DFT results

## CdMg7O8 (P3m1)
LDA results
computed bandgap: 1.1 eV

## KBaB₅O₉ (P2₁/c)
r²SCAN0 results
computed bandgap: 7.8 eV

## Pd₆ZnIn (P4/mmm)
r2SCAN results
computed bandgap: 0.0 eV

## Pt6InAs (P4/mmm)
HSE06 results
computed bandgap: 0.0 eV

## ScCo₄Zn (F4̄3m)
rev-vdW-DF2 results
computed bandgap: 0.0 eV

## EuNiSbH (P3m1)
HSE06 results
computed bandgap: 0.0 eV

## Ra₃EuNb₂O₉ (P3̄m1)
HSE06 results
computed bandgap: 0.6 eV

## SrPd₃O₄ (Pm3̄n)
HSE06 results
computed bandgap: 0.3 eV
observed: band gap = 0.22 eV (cubic NaPt3O4-type, ceramic, transport measurements)

## ordered Cd₀.₇₅Hg₀.₂₅Se (P3m1), with the lattice vectors of Cd₃HgS₄
HSE06 results
computed bandgap: 1.2 eV

## CuPt₂S₄ (P2/m)
HSE06+D3 results
computed bandgap: 1.0 eV

## Na₃Sr₃Sb₂Bi (P6̄2m)
HSEsol+SOC results
computed bandgap: 0.8 eV

## AgGaSO (I2₁2₁2₁)
revTPSS results
computed bandgap: 0.2 eV

## Pd₃Zn (Pm3̄m), (001) in-plane biaxial strain of +1.5%, no out-of-plane cell relaxation
HSE12 results
computed bandgap: 0.0 eV

## C₁₁H₈BrN₃O (P1̄)
HSE06 results
computed bandgap: 3.4 eV

## BaMoSe₃ (P6₃/mmc), at 3 gigapascals
HSE06 results
computed bandgap: 0.0 eV

## C15H12ClFN2O5 (P-1)
HSE06 results
computed bandgap: 3.1 eV

## LaPtPO (P4/nmm)
HSE06 results
computed bandgap: 0.0 eV

## γ-Ba₄Ta₂O₉ (P6₃/m), at 12 gigapascals
LC-ωPBE results
computed bandgap: 11.2 eV

## K₃Mn₅Al₂Ti₂O₁₈ (P1)
HSE06 results
computed bandgap: 2.4 eV

## Sr₃BiBr₃ (Pm3̄m)
HSE06 results
computed bandgap: 2.2 eV

## Na₂HfGeSe₄ (P2/m)
r2SCAN results
computed bandgap: 0.6 eV

## BaGaN (Pmma)
r²SCAN+rVV10 results
computed bandgap: 0.0 eV

## Rb₂Au₂UTe₄ (C2/m)
HSE06 results
computed bandgap: 1.4 eV

## Mg2Cd2Se3Te (R3m), (11-20) surface, 4.3 Å film
HSE06 results
computed bandgap: 3.3 eV

## NbO₂I (Pnma)
HSE06 results
computed bandgap: 1.7 eV

## TiSi5C6 (P3m1)
ωB97X results
computed bandgap: 6.2 eV

## Ra2U3O11 (Cm)
r²SCAN+U results
computed bandgap: 2.5 eV

## Cs₂HgGeSe₄ (I4̄2m)
HSE06 results
computed bandgap: 2.6 eV

## Mn₅Fe (P4/mmm)
r2SCAN results
computed bandgap: 0.0 eV

## geikielite (magnesium metatitanate), (112̄0) in-plane biaxial strain of +3%, no out-of-plane cell relaxation
PBEsol+U results
computed bandgap: 3.9 eV
observed: unstrained MgTiO3 (R-3): band gap = 3.7 eV (298 K)

## ordered Hf₀.₇₅Zr₀.₂₅S₂ (R3̄m)
r²SCAN+rVV10 results
computed bandgap: 1.2 eV

## β-tripotassium hexafluoroaluminate (I4/m)
optB86b-vdW results
computed bandgap: 6.8 eV